CaUO4 (R-3m): calculated and measured properties

Density
- calculated, r²SCAN+U: 7.43 g/cm³
- calculated, DFT-PBE: 7.29 g/cm³
- calculated, DFT (r2SCAN): 7.44 g/cm³
- calculated, DFT-PBEsol: 7.574 g/cm³
- calculated, r²SCAN+rVV10: 7.52 g/cm³
- calculated, hybrid DFT (HSE06): 7.52 g/cm³
- lab: 7.45 g/cm³

Lattice constant c
- calculated, DFT (r2SCAN): 17.62 Å
- calculated, DFT-PBEsol: 17.56 Å
- lab: 17.5 Å
- lab: 17.564 Å

Lattice constant a
- calculated, DFT-PBEsol: 3.846 Å
- calculated, DFT (r2SCAN): 3.874 Å
- lab: 3.88 Å

Formation energy
- calculated, r²SCAN+rVV10: -3.524 eV/atom
- calculated, hybrid DFT (HSE06): -3.377 eV/atom
- calculated, DFT (r2SCAN): -3.479 eV/atom
- calculated, DFT-PBE: -3.211 eV/atom
- calculated, r²SCAN+U: -3.438 eV/atom
- calculated, DFT-PBEsol: -3.277 eV/atom
- lab: -2002.3 kJ/mol, or -3.4587 eV/atom (formation enthalpy, 298.15 K, solution calorimetry)

Highest zone-center phonon (calculated without LO-TO splitting)
- calculated, r²SCAN+rVV10: 694 cm⁻¹
- calculated, DFT-PBEsol: 684.3 cm⁻¹
- calculated, DFT (r2SCAN): 690 cm⁻¹
- lab: 696 cm⁻¹ (Raman spectroscopy)